Calculated properties

r2SCAN meta-GGA run on Y-Ru-Ga compound Y2RuGa3 (Cmcm, No. 63) finished: E_form = -0.6 eV/atom
PET-OMAD-S (machine-learned potential) run on tantalum zirconium nitride TaZrN (P4/nmm, No. 129) finished: E_form = -0.9 eV/atom
r2SCAN meta-GGA run on wurtzite MgO (P63mc) finished: conduction-band effective mass = 0.37 m₀
r2SCAN+rVV10 run on NdTcB2O8 (P-1, No. 2) finished: K0 = 28 GPa
PET-OMat-S+D3(BJ) (machine-learned potential) run on half-Heusler TiPdGe, pressurized to 5 GPa finished: cell volume per atom = 17 Å^3/atom; vs experimental value: TiPdGe (P-62m) at ambient pressure: volume = 15.52 Å³/atom (293 K, diffraction)
GGA-PBEsol run on 2H-Ag, uniaxial strain ε = +3% along [1-100] (remark: without LO-TO splitting) finished: top zone-centre optical mode = 178 cm-1
GGA-PBEsol run on Li3Au4Sn (Im-3m) finished: density = 11.96 g/cm^3, density of states at the Fermi level = 0.25 per eV per atom
r2SCAN meta-GGA run on LiBeSb (F-43m) finished: maximum electron or hole effective mass over all directions = 0.42 m₀
r2SCAN+U run on rubidium nickel fluoride RbNiF4 (P21/c, No. 14) finished: density = 4.29 g/cm^3, E_compound − E_competing phases = 43 meV/atom
GGA-PBEsol run on rubidium calcium arsenide RbCaAs (P4/nmm, No. 129) finished: lattice parameter a = 5.107 Å, lattice constant c = 7.847 Å, density = 3.253 g/cm^3, mean nearest-neighbor separation = 3.115 Å
HSE06 hybrid DFT run on Rb2NaSc(BO3)2 (P-3m1, No. 164) finished: magnetization M = 0.0 μB per atom
WC run on Zr2N2S (P-3m1, No. 164) finished: calculated direct gap Eg,dir = 1.581 eV
GGA-PBEsol run on fcc Ca, +1.5% [001]/[110] shear strain finished: electron mean free path at 300 K = 15.91 nm
DFT-LDA run on V-Zn compound VZn3 (Pm-3m, No. 221), pressurized to 2 GPa finished: cell volume per atom = 13 Å^3/atom; vs experimental value: VZn3 (Pm-3m) at ambient pressure: volume = 14.24 Å³/atom (diffraction)
GGA-PBEsol run on half-Heusler VFeSb finished: Poisson's ratio (Hill) = 0.340, longitudinal acoustic velocity (polycrystalline average) = 5.709 km s⁻¹, transverse elastic wave velocity in the polycrystal = 2.811 km s⁻¹, Debye temperature from elastic wave velocities = 376.0 K
SCAN run on SnSi3 (R3m) finished: calculated direct gap Eg,dir = 0.669 eV
r2SCAN meta-GGA run on lithium manganese nickel arsenide Li3Mn2NiAs3 (P4/nmm, No. 129) finished: density = 4.63 g/cm^3, E_compound − E_competing phases = 20 meV/atom, cohesive energy of the solid = 3.36 eV/atom, density of states at the Fermi level = 0.21 per eV per atom
MACE-MPA-0 (machine-learned potential) run on ZrSiC2 (P3m1) (remark: without LO-TO splitting) finished: top zone-centre optical mode = 650 cm-1
GGA-PBEsol run on strontium zirconium ruthenium oxide Sr2ZrRuO6 (C2/m, No. 12), uniaxial strain ε = +2% along [100] finished: magnetization M = 0.2 μB per atom
r2SCAN meta-GGA run on double perovskite Ba2InTaO6 finished: E_form = -3.0 eV/atom
HSE06 hybrid DFT run on lithium iron fluoride LiFeF4 (I41md, No. 109) finished: magnetization M = 0.0 μB per atom
r2SCAN meta-GGA run on vanadium iron cobalt arsenide VFeCo2As2 (Pmn21, No. 31) finished: density = 8.09 g/cm^3, E_compound − E_competing phases = 143 meV/atom, cohesive energy of the solid = 4.32 eV/atom, density of states at the Fermi level = 0.63 per eV per atom
r2SCAN+rVV10 run on perovskite BaZrS3 (Pnma, No. 62) finished: averaged effective mass of the heavier carrier type (electron or hole) = 1.68 m₀
SevenNet-0 (machine-learned potential) run on tetragonal LaC2 (I4/mmm), -1% biaxial strain in the (001) plane finished: cell volume per atom = 17 Å^3/atom; vs experimental value: unstrained LaC2 (I4/mmm): volume = 16.95 Å³/atom (diffraction)
r2SCAN+rVV10 run on RhTeCl (P63/mmc, No. 194) finished: magnetization M = 0.0 μB per atom
LAK run on strontium ruthenium niobium oxide Sr2RuNbO6 (P4/mmm, No. 123) finished: magnetization M = 0.1 μB per atom
r2SCAN+rVV10 run on PtBi4 (P4/nbm) finished: magnetization M = 0.0 μB per atom
GGA-PBE run on Ti2CGa MAX phase (P63/mmc, No. 194) finished: near-Fermi-level density of states (DOS, window half-width ≈ 0.2 eV) = 0.347 states/eV per atom
r2SCAN+rVV10 run on Cd2Mn3Fe2S8 (Cm) finished: cell volume per atom = 22 Å^3/atom
PBE+D3(BJ) run on 3R-MoS2 (R3m), sheet, 1 layer finished: energy of cleavage = 0.5 J m⁻²
PET-OMAD-S (machine-learned potential) run on Sb2GaP2As (I-4m2, No. 119) finished: lowest zone-center optical phonon frequency (negative if imaginary) = -28.94 cm-1
HSE (33% exact exchange) defect energies in mass action run on ZnTe grown at 800 °C with anion share 0.38, incorporating 10% CdTe and 10^16.67 phosphorus atoms per cm³ finished: log₁₀ of the hole density in cm⁻³ = 16.68, log₁₀(solubility/cm⁻³) = 18.91, dopant supersaturation = -0.947 eV